Task: estimate the DFT (r2SCAN) result for orthorhombic thallium niobium tungsten oxide TlNbWO₆ [Imma].
Answer: atomic volume 15 A^3/atom

Q: What does DFT (PBEsol) give for tetragonal W-Mo-Cu-Al compound WMoCuAl₅ [P4/mmm]?
A: The atomic volume is 14 A^3/atom.

Task: estimate the DFT (r2SCAN) result for tetragonal rubidium manganese selenide RbMnSe₂ [I4̄m2].
Answer: atomic volume 28 A^3/atom

Task: estimate the r2SCAN+rVV10 result for tetragonal Mn₂RbPO [I4mm].
Answer: atomic volume 19 A^3/atom

Q: What does r2SCAN+rVV10 give for tetragonal lithium silver aluminum telluride LiAgAl₂Te₄ [I4̄2m]?
A: The atomic volume is 30 A^3/atom.

Task: estimate the DFT (PBE) result for trigonal I [P3₁21].
Answer: atomic volume 48 A^3/atom
Experiment gives I (Cmce) a volume of 42.63 Å³/atom (diffraction).

Q: What does DFT (r2SCAN) give for Li2BeSiO4 [I-4]?
A: The atomic volume is 9 A^3/atom.
Experiment gives Li2BeSiO4 (Pc) a volume of 8.88 Å³/atom (diffraction).

Task: estimate the DFT (PBE) result for trigonal gallium indium nitride Ga₅InN₆ [P3m1].
Answer: atomic volume 12 A^3/atom

Q: What does r2SCAN+rVV10 give for orthorhombic potassium titanium sulfide K₂TiS₃ [Imm2]?
A: The atomic volume is 25 A^3/atom.

Task: estimate the hybrid DFT (HSE06) result for tetragonal MgPb₂BaLiF₉ [I4mm].
Answer: atomic volume 14 A^3/atom

Q: What does r2SCAN+rVV10 give for rhombohedral thallium bismuth fluoride TlBiF₆ [R3̄]?
A: The atomic volume is 16 A^3/atom.

Task: estimate the r2SCAN+rVV10 result for orthorhombic AlAsSe₃ [Cmc2₁].
Answer: atomic volume 25 A^3/atom